DFT results

BaZrN2 (P4/nmm) by r2SCAN => conduction-band density of states effective mass 1.02 mₑ, smallest principal value of the conduction-band effective mass tensor 0.23 mₑ, energy of the next band above the CBM at the same k-point, relative to the CBM 0.38 eV, m*_DOS,h 1.78 mₑ, lowest hole effective mass in any crystal direction 0.42 mₑ, effective hole mass mh* along the direction of largest mass 4.64 mₑ
PbSnI₄ (P2/m) by r2SCAN => conduction-band density of states effective mass 0.43 mₑ, smallest principal value of the conduction-band effective mass tensor 0.27 mₑ, largest principal value of the conduction-band effective mass tensor 1.39 mₑ, energy of the next band above the CBM at the same k-point, relative to the CBM 0.71 eV, m*_DOS,h 1.22 mₑ, lowest hole effective mass in any crystal direction 0.68 mₑ
BeWN₂ (P6₃mc) by r2SCAN => conduction-band density of states effective mass 7.00 mₑ, smallest principal value of the conduction-band effective mass tensor 0.63 mₑ, largest principal value of the conduction-band effective mass tensor 2.54 mₑ, energy of the next band above the CBM at the same k-point, relative to the CBM 0.48 eV, m*_DOS,h 0.46 mₑ, lowest hole effective mass in any crystal direction 0.36 mₑ
SiN (Pbca) by r2SCAN => conduction-band density of states effective mass 2.34 mₑ, smallest principal value of the conduction-band effective mass tensor 1.08 mₑ, largest principal value of the conduction-band effective mass tensor 1.54 mₑ, energy of the next band above the CBM at the same k-point, relative to the CBM 0.20 eV, m*_DOS,h 0.58 mₑ, lowest hole effective mass in any crystal direction 0.27 mₑ
Bi3SI7 (P3m1) by r²SCAN+D4 => conduction-band density of states effective mass 1.08 mₑ, closest approach in energy of the next band to the lowest conduction band in the vicinity of the CBM 0.42 eV, smallest principal value of the conduction-band effective mass tensor 0.33 mₑ, largest principal value of the conduction-band effective mass tensor 46.43 mₑ, energy of the next band above the CBM at the same k-point, relative to the CBM 0.62 eV, m*_DOS,h 8.10 mₑ
h-GaTe by r²SCAN+rVV10 => conduction-band density of states effective mass 0.59 mₑ, smallest principal value of the conduction-band effective mass tensor 0.26 mₑ, largest principal value of the conduction-band effective mass tensor 0.30 mₑ, energy of the next band above the CBM at the same k-point, relative to the CBM 0.74 eV, m*_DOS,h 0.47 mₑ, lowest hole effective mass in any crystal direction 0.12 mₑ [experiment: GaTe (C2/m): hole mass 0.6 m_e (single crystal, density-of-states mass from a fit to Hall data)]
Na₂Pb₂O₃ (R3c) by r2SCAN => conduction-band density of states effective mass 2.50 mₑ, smallest principal value of the conduction-band effective mass tensor 0.59 mₑ, largest principal value of the conduction-band effective mass tensor 1.30 mₑ, energy of the next band above the CBM at the same k-point, relative to the CBM 0.56 eV, m*_DOS,h 2.56 mₑ, lowest hole effective mass in any crystal direction 1.02 mₑ
Na₄CuAuSb₂ (C2/m) by r²SCAN+rVV10 => conduction-band density of states effective mass 0.46 mₑ, smallest principal value of the conduction-band effective mass tensor 0.23 mₑ, largest principal value of the conduction-band effective mass tensor 0.60 mₑ, energy of the next band above the CBM at the same k-point, relative to the CBM 0.05 eV, m*_DOS,h 0.88 mₑ, lowest hole effective mass in any crystal direction 0.20 mₑ
Li₂ZnGeO₄ (Pmn2₁) by r2SCAN => conduction-band density of states effective mass 0.40 mₑ, smallest principal value of the conduction-band effective mass tensor 0.36 mₑ, largest principal value of the conduction-band effective mass tensor 0.45 mₑ, energy of the next band above the CBM at the same k-point, relative to the CBM 3.08 eV, m*_DOS,h 7.04 mₑ, lowest hole effective mass in any crystal direction 4.01 mₑ
fluorite ThO₂ by r2SCAN => conduction-band density of states effective mass 12.68 mₑ, smallest principal value of the conduction-band effective mass tensor 2.04 mₑ, largest principal value of the conduction-band effective mass tensor 2.04 mₑ, energy of the next band above the CBM at the same k-point, relative to the CBM 1.38 eV, m*_DOS,h 6.98 mₑ, lowest hole effective mass in any crystal direction 1.30 mₑ
Cs₃AuCN₂ (Pmmm) by r²SCAN+rVV10 => conduction-band density of states effective mass 0.60 mₑ, smallest principal value of the conduction-band effective mass tensor 0.45 mₑ, largest principal value of the conduction-band effective mass tensor 0.76 mₑ, energy of the next band above the CBM at the same k-point, relative to the CBM 2.38 eV, m*_DOS,h 11.33 mₑ, lowest hole effective mass in any crystal direction 3.95 mₑ
Cr₂S₂ICl (Pmm2) by r²SCAN+rVV10 => conduction-band density of states effective mass 3.20 mₑ, smallest principal value of the conduction-band effective mass tensor 0.22 mₑ, largest principal value of the conduction-band effective mass tensor 48.03 mₑ, energy of the next band above the CBM at the same k-point, relative to the CBM 0.03 eV, m*_DOS,h 1.65 mₑ, lowest hole effective mass in any crystal direction 0.70 mₑ